First-principles data

| compound | symmetry | case | lab value | theory | remark | result |
|---|---|---|---|---|---|---|
| Y4Nb2In3C3 | C2/c, No. 15 | - | - | r²SCAN | - | Drude plasma frequency 2.37 eV; square root of the mean-square Fermi velocity 3.31 ×10⁵ m/s; figure of merit ρ_0λ 30.6 ×10⁻¹⁶ Ω m²; ω_p,min 1.30 eV; Drude plasma energy (maximum over directions) 2.79 eV; ρ × λ (best axis) 22.5 ×10⁻¹⁶ Ω m² |
| SnSi3 | P-6m2, No. 187 | - | - | GGA-PBEsol | - | computed band-gap energy 0.00 eV |
| NaMgAlCl6 | P-31c, No. 163 | - | - | r2SCAN shifted to the HSE06 gap | - | real part of the refractive index at 589 nm with the electric field perpendicular to c 1.72; real part of the refractive index for E ∥ c at 589 nm 1.70 |
| AlB2-type PuB2 | P6/mmm | +3% uniaxial strain along [0001], other dimensions held | - | GGA-PBEsol | not the ground state | mean distance to the closest neighbouring atom 2.102 Å; minimum first-shell distance around Pu 2.711 Å; maximum first-shell Pu–neighbour separation r_max 2.711 Å |
| C3H19NNa2O12P2 | P-1, No. 2 | - | - | r2SCAN+rVV10 | - | number of electrons in occupied 2p states per N atom 3.9; barycentre of the filled part of the N 2p band referenced to the valence band edge E_v -7.20 eV; number of electrons in occupied 1s states per H atom 0.4; barycentre of the filled part of the H 1s band referenced to the valence band edge E_v -6.68 eV |
| Ba(OH)Br | Pnma | N on O's site, in the growth that favours it most | - | r2SCAN with HSE06 band edges | - | formation energy (E_F = E_g/2) 3.33 eV |
| MgMnPd14 | P4/mmm, No. 123 | - | - | r²SCAN | - | magnitude of C_Q(Mn) 1.48 MHz; highest zero-field quadrupole resonance frequency of the Mn nuclei 0.443 MHz |
| Sr11Ga4Sn3 | Fm-3m, No. 225 | - | - | r²SCAN | - | density of states at the Fermi energy including spin-orbit interaction 0.41 per eV per atom |
| Sc6RhO12 | R-3, No. 148 | - | - | r²SCAN | - | bulk modulus B_0 174 GPa |
| Ca2ScNbO6 | Fm-3m, No. 225 | same cell size and shape as Sr2ScNbO6 | - | HSE06+BSE | - | binding energy of the lowest zero-momentum exciton 0.502 eV; n(589 nm) with excitonic effects 2.283 |
| CaAl2As2 | P63/mmc, No. 194 | same cell size and shape as CaTl2As2 | - | r²SCAN | - | computed smallest valence-to-conduction band gap at the same k-point 0.221 eV |
| In3GaSbAs3 | Amm2, No. 38 | +3.6% isotropic strain within the (100) plane | - | SG4 | - | lowest optical-branch frequency at the BZ center (negative for an imaginary mode) 41.64 cm^-1 |
| Hf4TaZn3 | P4/mmm | - | - | r²SCAN | - | magnitude of the Ta spin magnetic moment with spin-orbit coupling 0.23 Bohr magnetons |
| chalcopyrite-type zinc germanium phosphide | - | - | bulk modulus 79 GPa (energy-dispersive x-ray diffraction in a diamond anvil cell) | PBEsol, under hydrostatic pressure | - | bulk modulus B_0 83 GPa |
| KHSeO3 | P-1 | - | - | r²SCAN | without LO-TO splitting | highest-frequency Γ mode without LO–TO splitting 3119 cm^-1 |
| TbCo2B2 | I4/mmm | - | - | r²SCAN | - | average Tb Bader charge 1.66 e; average Co Bader charge -0.21 e; average B Bader charge -0.62 e |